Calculated properties

Crystal & Space group & System & Method & Remark & Result & experiment \\
\hline
CuO$_{8}$P$_{2}$Zn$_{2}$ (001) surface & P-1 & 18.4 Å film & vdW-DF-C09 & - & largest spin moment on one atom 0.562 μB & - \\
F$_{6}$MgTi & Fm-3m & - & r2SCAN & - & gap slope with pressure 29.7 meV/GPa; calculated gap slope with log volume -2.55 eV; calculated least direct gap slope with log volume -2.55 eV; hydrostatic bulk modulus 85.9 GPa & - \\
Au$_{7}$Ca$_{2}$Sn & P-4m2 & - & r2SCAN & - & interband ε2 (0.5 eV) 106; interband ε2 (0.75 eV) 76; interband ε2 (1 eV) 37; interband ε2 (1.25 eV) 23; interband ε2 (1.5 eV) 18; interband ε2 (2 eV) 11 & - \\
CoRhSc$_{4}$ & C2/c & - & r2SCAN & - & nearest neighbours (Sc–Co) 2.61 Å; nearest neighbours (Sc–Rh) 2.70 Å & - \\
V4GeC2As & P-6m2 & - & r2SCAN & - & unscreened plasma energy of free electrons 3.91 eV; least unscreened plasma energy over polarisations 3.49 eV; lowest plasmon 22.24 eV; plasmonic quality −ε1/ε2 at 633 nm 0.09; sunlight absorbed by an opaque piece 43 %; daylight through a 10 nm film 28 % & - \\
ordered Cs$_{0.5}$Li$_{0.5}$Br & P4/nmm & mobile electrons & HSE06+SOC & - & Seebeck coefficient at 600 K (doping 1e+18 per cm³) -450 μV/K; Seebeck coefficient at 600 K (doping 1e+19 per cm³) -257 μV/K; Seebeck coefficient at 600 K (doping 1e+20 per cm³) -96 μV/K & - \\
Rb$_{2}$Se$_{3}$ & Cmc2$_{1}$ & - & r²SCAN+rVV10 & - & volume 33.0 Å³/atom & volume 34.02 Å³/atom (diffraction) \\
CoNi & P2/m & - & PBEsol+DMFT & - & calculated band gap 0.00 eV & - \\
BaO$_{4}$Sb$_{2}$ & C2/m & - & r²SCAN+rVV10 & - & electron mass (at 8° from c) 0.67 m_e; electron mass (along b) 2.8 m_e; electron mass (at 8° from the normal to the bc plane) 3.8 m_e & - \\
Al$_{8}$Cu$_{4}$Np & I4/mmm & +1.5% biaxial strain in the (001) plane & PBEsol & - & energy relative to the unstrained cell 5.113 meV/atom; mean in-plane stress, positive in tension 3.533 GPa & - \\
As$_{2}$Cr$_{3}$O$_{2}$Pb$_{2}$ & I-4m2 & -2% biaxial strain in the (001) plane & r2SCAN & doubtful: it relaxed to a cell whose proportions differ from the given one's by over 8% & density of states within about 0.2 eV of the Fermi level 0.382 states/eV per atom; spin polarisation near the Fermi level 35.63 %; largest spin moment on one atom 3.450 μB; energy relative to the unstrained cell 5.967 meV/atom; mean in-plane stress, positive in tension -2.593 GPa & - \\
ScY$_{5}$ & Cm & - & r2SCAN & - & resistivity times mean free path along worst axis 29.7 ×10⁻¹⁶ Ω m²; spin polarisation of current 15 % & - \\
AuInNi$_{2}$ & P4/mmm & - & r2SCAN & - & density of states within about 0.2 eV of the Fermi level 0.300 states/eV per atom; mean Fermi velocity 4.107 10⁵ m/s; shear modulus (Hill average) 64.26 GPa; Young's modulus (Hill average) 170.6 GPa; elastic constant C11 241.0 GPa; elastic constant C12 115.8 GPa & - \\
Ba$_{2}$Mg$_{15}$Zn$_{2}$ & R-3m & - & r2SCAN & - & calculated band gap 0.00 eV & - \\
C$_{6}$H$_{4}$CoN$_{4}$O$_{2}$ & P2$_{1}$2$_{1}$2$_{1}$ & - & r²SCAN+rVV10 & - & gap slope with pressure -20.4 meV/GPa; calculated gap slope with log volume 0.27 eV; calculated least direct gap slope with log volume 0.28 eV; log moment slope with log volume -0.01; hydrostatic bulk modulus 13.3 GPa & - \\
AlBGa$_{4}$N$_{6}$ & R3 & - & r²SCAN+D4 & - & lowest optical phonon at the zone centre (negative if imaginary) 166.2 cm⁻¹; mean electronic relative permittivity 5.137; long-wavelength refractive index (mean over directions) 2.266; birefringence (extraordinary less ordinary index) 0.059 & - \\